Calculated properties

## lutetium pyrosilicate (P2<sub>1</sub>/c)
DD-r²SCANH results
calculated smallest direct gap: 8.435 eV
experiment: Lu2Si2O7 (C2/m): optical gap = 7.15 eV (10 K, exciton peak in synchrotron VUV luminescence excitation)

## AgPO3 (Pnma)
r²SCAN results
energy above hull: 60 meV/atom
cohesive energy: 4.60 eV/atom
density: 4.48 g/cm³

## Au<sub>3</sub>La<sub>2</sub>Ca (P4/mmm)
r²SCAN results
unscreened plasma energy of free electrons: 4.75 eV
least unscreened plasma energy over polarisations: 3.93 eV
lowest plasmon: 11.63 eV
plasmonic quality −ε1/ε2 at 633 nm: 0.67
sunlight absorbed by an opaque piece: 36 %
daylight through a 10 nm film: 44 %

## Pnma TcP<sub>3</sub>(100)/C2/m Ga<sub>4</sub>GeO<sub>8</sub>(20-1) interface
r²SCAN+rVV10 results
work of separation: 0.47 J/m²
shortest distance across: 1.71 Å
interface dipole: -0.52 eV

## Ga<sub>2</sub>Rh<sub>4</sub>CaSi (R-3m)
r²SCAN results
quadrupole coupling size (Ga): 30.0 MHz
highest NQR line (Ga): 15.0 MHz
field gradient Vzz (Si): -3.70 ×10²¹ V/m²
field gradient's asymmetry (Si): 0.00

## Pt<sub>3</sub>NiY<sub>4</sub> (Pmm2)
r²SCAN results
formation energy: -1.10 eV/atom

## P4<sub>2</sub>/mnm tantalum dioxide (100)/P6<sub>3</sub>/mmc hafnium(0001) interface
r²SCAN+rVV10 results
work of separation: 3.32 J/m²
shortest distance across: 1.97 Å
contact potential: 0.237 eV

## Cu2MnAl Heusler alloy (Fm-3m)
r²SCAN results
mean Bader charge (Cu): -1.00 e
mean Bader charge (Mn): 0.56 e
mean Bader charge (Al): 1.43 e

## Sr2HoBiO6 (P21/c)
r²SCAN results
remark: 4f levels left out
calculated least direct gap: 2.96 eV
calculated band gap with spin-orbit coupling: 2.78 eV
calculated least direct gap with spin-orbit coupling: 2.98 eV

## BiAg (P6<sub>3</sub>/mmc)
r²SCAN+rVV10 results
wavelength (dip in reflectance): 530 nm
reflectance (dip in reflectance): 63 %

## ZnMg<sub>3</sub>Li (Cmcm)
r²SCAN results
net magnetic moment: 0.00 μB/atom

## (ZrO<sub>2</sub>)<sub>0.864</sub>(Ta<sub>2</sub>O<sub>5</sub>)<sub>0.136</sub> glass
r²SCAN+rVV10 results
remark: a learned potential made the glass
density: 6.20 g/cm³

## Zn<sub>2</sub>Ir<sub>7</sub>La<sub>3</sub> (R-3m)
r²SCAN results
shear modulus: 67.6 GPa
Young's modulus: 181 GPa
Poisson ratio: 0.34
density: 14.4 g/cm³
hydrostatic bulk modulus: 183 GPa
universal anisotropy index: 0.39

## In<sub>2</sub>Ti<sub>6</sub>N (P4/mmm), tin substitutional on indium (Sn<sub>In</sub>), 1 in 8
r²SCAN results
lattice constant a: 4.166 Å
lattice constant c: 8.342 Å
mean distance from the doped site to its 12 nearest neighbours: 2.932 Å
change in volume per atom: -0.006 %

## ZnN<sub>6</sub> (C2), bismuth substitutional on zinc (Bi<sub>Zn</sub>), 1 in 6
r²SCAN-L results
net spin moment of the cell: 1 μB
largest spin moment on one atom: 0.407 μB

## BeCdS<sub>2</sub> (Pna2<sub>1</sub>), interstitial beryllium (Be<sub>i</sub>)
HSE results
transition level above valence band (-1/-2): 3.57 eV
transition level below conduction band (-1/-2): 0.03 eV